Simulation summary

We ran hybrid DFT (HSE06) on CuMg2AlSe4 (I-42m) and found that its theoretical bandgap is 2.71 eV.
We ran r²SCAN+rVV10 on orthorhombic Cu₂GeSiTe₄ (No. 42) and found that its 5s orbital population per Te atom (occupied states) is 1.8, its occupied Te 5s band center relative to the Fermi level is -12.02 eV, its 5p orbital population per Te atom (occupied states) is 4.4 and its occupied Te 5p band center relative to the Fermi level is -3.63 eV.
When monoclinic C₇H₁₀F₆O₄ (No. 15) is calculated with r²SCAN+rVV10, the electron effective mass m* is 1.50 m₀.
We ran r²SCAN+rVV10 on rhombohedral Tl₂Hf(BO₃)₂ (No. 166) and found that its volume per atom is 13.9 Å³/atom.
We ran r²SCAN+U+rVV10 on monoclinic LiTlMnCl₄ (No. 11) and found that its valence-band separation E_v1 − E_v2 within the VBM spin channel is 0.15 eV.
We ran r²SCAN+U on honeycomb-ordered Na₃Ni₂SbO₆ and found that its crystallographic density D_x is 5.17 g/cm3 and its E_compound − E_competing phases is -49 meV atom⁻¹.
When perovskite scandium chromite (calculated at 300 K) is calculated with r²SCAN+U, the grain-interior phonon thermal conductivity parallel to a at 100 nm grain size is 4.8 W m-1 K-1, the κ_L ∥ b (within one 100 nm grain) is 4.2 W m-1 K-1 and the c-axis lattice thermal conductivity of a single 100 nm grain is 4.3 W m-1 K-1.
When SrBi2ScO6 (R3) is calculated with DFT (r2SCAN), the magnetisation μ_0M is 0.075 T and the DOS spin polarization at E_F is 34 %.
We ran DFT (r2SCAN) on trigonal KNaSO₄ (No. 164) and found that its magnitude of e²qQ/h at the S site is 3.08 MHz and its highest S NQR frequency is 1.54 MHz.
We ran DFT (r2SCAN) on tetragonal Yb₂Pt₂Pb (No. 127) and found that its volume per atom is 22.1 Å³/atom.
When Ca6PdO8 (Fm-3m) is calculated with DFT (r2SCAN), the bulk modulus B is 113 GPa.
When orthorhombic Ruddlesden–Popper La4310 (No. 64) is calculated with revPBE, the spin moment at the Ni site is 1.02 Bohr magnetons.
We ran rVV10 on tetragonal CdCoS₂ (No. 115) (remark: not the ground state; without LO-TO splitting) and found that its top zone-centre optical mode is 285 cm^-1.
We ran DFT (PBE) on orthorhombic Fe₃Al₂Si₄ (No. 63) and found that its lattice constant a is 3.655 Å, its lattice parameter b is 12.217 Å and its lattice constant c is 10.076 Å. Experimentally, it has a = 3.669, b = 12.385, c = 10.147 Å (293 K, diffraction, on the paper's own axes).
When orthorhombic LaMgGa₃ (No. 63) is calculated with DFT (r2SCAN) (remark: metallic, and in good metals electrons carry most of the heat), the Pugh's ratio B/G is 1.68, the compressional wave velocity is 4.57 km s⁻¹, the shear wave velocity is 2.64 km s⁻¹, the average speed of sound is 2.93 km s⁻¹, the θ_D is 308 K and the lower limit of lattice thermal conductivity is 0.69 W m-1 K-1.
When the H interstitial in cubic Bi₁₂TiO₂₀ (No. 197) is calculated with DD-RSH-CAM, the (1-/1+) thermodynamic transition level above the valence band edge is 3.53 eV and the (1-/1+) thermodynamic transition level below the conduction band edge is 0.64 eV.